First-principles data

compound; space group; case; functional; remark; result; experimental value
rhombohedral RbLaS₂ (101̄4) deposited on tetragonal CuPN₂ (101); -; -; r2SCAN+rVV10; -; "work of separation 1.67 J/m²; shortest distance across 2.17 Å; interface dipole -0.853 eV"; -
LaPdSb; P6₃/mmc, No. 194; electron transport; r2SCAN + spin-orbit coupling; The undoped crystal's own electrons and holes change the coefficient by 10 μV/K or more up to 10²¹ per cm³ at 300 K, up to 10²¹ at 600 K and up to 10²¹ at 900 K, and the second set's often at heavier doping and lower temperature too. Those values, of which some even have their sign reversed, hang on the overlap, and on giving electrons and holes the same relaxation time; "Seebeck coefficient at 300 K (doping 1e+18 per cm³) -16 μV/K; Seebeck coefficient at 300 K (doping 1e+19 per cm³) -17 μV/K; Seebeck coefficient at 300 K (doping 1e+20 per cm³) -31 μV/K; Seebeck coefficient at 300 K (doping 1e+21 per cm³) -84 μV/K"; -
epitaxial SrZrO₃/Ge (001), with 0 added O atoms; -; -; r2SCAN with dielectric-dependent hybrid r2SCAN band edges; this method failed its lab check; "hole barrier 3.77 eV; photoemission threshold 2.64 eV"; -
rock-salt CaO; Fm-3m; -; BLYP; without LO-TO splitting; highest zone-center phonon frequency 247 cm-1; highest zone-centre phonon 295 cm⁻¹ (infrared dielectric response)